First-principles data

Calculations on CaLa2InO (P4/mmm) with r2SCAN+rVV10 yield a unscreened plasma energy of free electrons of 2.99 eV, a least unscreened plasma energy over polarisations of 2.43 eV, a lowest plasmon of 3.98 eV, a width of clear window above plasmon of 0.00 eV, a plasmonic quality −ε1/ε2 at 633 nm of 0.08 and a sunlight absorbed by an opaque piece of 47 %.
Calculations on electrons in MgTiNi2Sb2 (I-42d) with HSE06+SOC yield a highest power factor over relaxation time (300 K) of 13 ×10¹⁰ W/(m K² s), a highest power factor over relaxation time (600 K) of 34 ×10¹⁰ W/(m K² s) and a highest power factor over relaxation time (900 K) of 57 ×10¹⁰ W/(m K² s).
Calculations on CaFe2O4-type BaDy<sub>2</sub>O<sub>4</sub> (temperature: 300 K) with r²SCAN yield a frequency below which heat is carried (50%) of 56 cm-1 and a frequency below which heat is carried (90%) of 132 cm-1.
Calculations on Sn<sub>15.1</sub>Zn<sub>14.3</sub>In<sub>10.4</sub>O<sub>60.2</sub> glass with r2SCAN+rVV10 (remark: a learned potential made the glass) yield a harmonic heat capacity (100 K) of 0.178 J/(g K), a harmonic heat capacity (150 K) of 0.259 J/(g K), a harmonic heat capacity (200 K) of 0.321 J/(g K), a harmonic heat capacity (250 K) of 0.366 J/(g K), a harmonic heat capacity (300 K) of 0.399 J/(g K) and a harmonic heat capacity (400 K) of 0.440 J/(g K).
With HSE06+D3, we obtain for Hf<sub>3</sub>ZrS<sub>8</sub> (R-3m, rhombohedral) (+2.4% uniaxial deformation along [1-100]) a volume of 23.7 Å³ per atom.
With r²SCAN, we obtain for Y3Mg3Ir2Pt (P-62m) a plasma frequency of 2.90 eV, a rms Fermi velocity of 3.32 ×10⁵ m/s, a resistivity times mean free path of 22.3 ×10⁻¹⁶ Ω m², a lowest plasma frequency of 2.58 eV, a highest plasma frequency of 3.45 eV and a resistivity times mean free path along best axis of 14.8 ×10⁻¹⁶ Ω m².
With r2SCAN+rVV10, we obtain for Al<sub>2</sub>Te<sub>2</sub>BrCl (Cm, monoclinic) an electron density of states mass of 0.80 m_e, an effective density of conduction states at 300 K of 1.8e+19 per cm³, a distance to the next conduction band of 1.29 eV, a hole mass of 0.65 m_e, a hole density of states mass of 1.2 m_e and an effective density of valence states at 300 K of 3.1e+19 per cm³.
With r2SCAN+U and HSE06, we obtain for CaY<sub>3</sub>Ti<sub>4</sub>O<sub>12</sub> (P1, triclinic) a static permittivity of 23.2.
Calculations on La<sub>2</sub>Ni<sub>2</sub>GeSi (P-6m2, hexagonal) with r²SCAN yield a nearest neighbours (Ni–Ge) of 2.36 Å, a nearest neighbours (Ni–Si) of 2.36 Å and a nearest neighbours (La–Si) of 3.19 Å.
Calculations on Tl2MgVF6 (Fm-3m) with r2SCAN+U shifted to the HSE06 gap yield an onset of direct absorption at 10 per μm of 5.66 eV, a direct absorption at 589 nm of 0.00 per μm and an efficiency of an ideal solar cell 0.5 μm thick by direct absorption of 1.0 %.
Calculations on a (100)-oriented Na<sub>2</sub>UO<sub>4</sub> surface (Pbam, orthorhombic) (11.4 Å thick film) with MACE-MPA-0 (machine-learned potential) yield a surface energy of 0.55 J/m².
Calculations on the (101) surface of α-BaZr(PO4)2 (C2/m) (ending in O over O and 2 O, from the bulk band edges) with r²SCAN yield a surface electron affinity of 2.78 eV.
With r²SCAN, we obtain for BaRh2AsP (I4mm) a volume of 20.6 Å³ per atom.
With HSE06, corrected for spin-orbit coupling, we obtain for Ni3TeO6 (R3) an energy of formation of -1.31 eV per atom. As measured, Ni3TeO6 (R3) has a formation enthalpy of -1265 kJ/mol (powder, 298 K, transpiration vapour pressure).
With r²SCAN, we obtain for Pd6SnBi (P4/mmm) an interband ε2 (3 eV) of 12 and an interband ε2 (5 eV) of 6.9.
With r²SCAN, we obtain for YFe<sub>2</sub>B<sub>2</sub> (I4/mmm, tetragonal) an energy of formation of -0.34 eV per atom.